First-principles data

compound  symmetry  case  functional  remark  result  experimental value
H as an interstitial at the interface of TiN(001) on InP(001)  -  1.43×10¹⁴ per cm²  HSE06  the contact is strongly strained; an idealized interface; the same calculation in r2SCAN failed its lab check on Si and Ge  E_rel of the interface interstitial vs. the main interface site 0.00 eV; E_rel of an interstitial in the TiN interior vs. the main interface site 2.72 eV  -
K3Dy2YO6  C2/m  -  r2SCAN  -  V_zz at the Y nucleus 8.32 ×10²¹ V/m²; Y quadrupolar asymmetry parameter η_Q 0.00  -
SrCaAgGe  F-43m  -  r2SCAN  -  interband ε_2 at 0.5 eV 9.8; interband ε_2 at 0.75 eV 34; interband ε_2 at 1 eV 9.8; interband ε_2 at 1.25 eV 9.7; interband ε_2 at 1.5 eV 13; interband ε_2 at 2 eV 18  -
RbMg(CO3)F  P-62m  -  r2SCAN  -  heat of formation -2.45 eV per atom  -
IrPt4Ni3Si4  Pm  -  r2SCAN  -  ⟨d⟩ from the Ir site to its 5 NNs 2.515 Å  -
BiAuSeS  R3m  -  HSE06 + SOC  -  Seebeck coefficient along a at zero doping and T = 600 K -408 uV/K; Seebeck coefficient along a at zero doping and T = 900 K -281 uV/K; undoped c-axis Seebeck coefficient at 600 K 535 uV/K; undoped c-axis Seebeck coefficient at 900 K 483 uV/K  -
YAgTeS  R-3m  -  HSE06  -  high-frequency dielectric constant 7.73; refractive index n 2.78; birefringence magnitude 0.064; reflectivity below the band gap 0.222; electronic polarizability volume 16.8 Å³ per formula unit  -
EuC2O2N2  R3c  -  r2SCAN  -  volume per atom 11.9 Å³ per atom  volume 12.14 Å³/atom (293 K, diffraction)
LiNd2IrO6  P21/c  -  r2SCAN  -  C11 185 GPa; C12 94.5 GPa; C13 91.3 GPa; C22 146 GPa; C23 99.1 GPa; C33 222 GPa  -
SrCa3Au2  Pmc2_1  -  r2SCAN  -  density of states at the Fermi energy including spin-orbit interaction 0.71 per eV per atom  -
Hg3ZnAu8O16  P-4m2  -  a fit to the RPA's screening (on r2SCAN's bands)  -  range-separation parameter μ 1.33 Å⁻¹  -
Fr2RbH3  I4/mmm  -3% isotropic strain within the (100) plane  PET-MAD-S 1.6 (machine-learned potential)  -  volume per atom 30.6 Å³ per atom  -